Formula	Symmetry	System	Method	Energy above the Pourbaix hull at pH = 7 and E = 1.23 V [eV atom⁻¹]	Fraction of non-O, non-H atoms dissolved or released as gas at pH 7 and 1.23 V [%]	Volume of O-bearing solid corrosion products normalized to the volume of material consumed (pH 7, 1.23 V)
Ta2Te	P4/nmm	pH: 7	a Pourbaix diagram (r²SCAN+rVV10, with tabulated energies of ions and oxides)	7.53	33	1.3